According to HSEsol, CdO₆PbU in Cmmm has a formation energy of -1.99 eV per atom.

At the DFT (LDA) level, Bi6WO12 in R-3 (remark: doubtful: it includes the strain energy of another functional's geometry) shows a formation energy of -1.76 eV per atom.

At the DFT (r2SCAN) level, TaCoGa in P-62m shows a formation energy of -0.30 eV per atom.

At the r2SCAN+SOC level, BiBr₄CdCl₂In in C2 shows a formation energy of -1.02 eV per atom.

According to DFT (r2SCAN), Al₃RhSn₂Y₃ in P6̄2m has a formation energy of -0.85 eV per atom.

According to hybrid DFT (HSE06), kyanite-type Al₂GeO₅ in P1̄ has a formation energy of -2.62 eV per atom.

At the DFT (r2SCAN) level, RhRu₄ in I4/m shows a formation energy of 0.08 eV per atom.

At the r2SCAN+rVV10 level, Cs3Tl2Br5Cl2 in I4/mmm shows a formation energy of -1.47 eV per atom.

At the DFT (r2SCAN) level, AgAuCs₂S₄Ti in C222 shows a formation energy of -1.16 eV per atom.

At the PET-MAD (a learned potential that was trained on r2SCAN), at its own relaxed structure and not DFT's level, ZrPd in Cmcm shows a formation energy of -0.69 eV per atom. In the lab, ZrPd (Cm) shows a formation enthalpy of -122.6 kJ/mol, or -0.6353 eV/atom (high-temperature mixing calorimetry at 1400 K).

At the DFT (r2SCAN) level, O₉RbS₂V in P2₁2₁2₁ shows a formation energy of -1.86 eV per atom.

According to hybrid DFT (HSE06), ScCuSSe in C2/m has a formation energy of -1.43 eV per atom.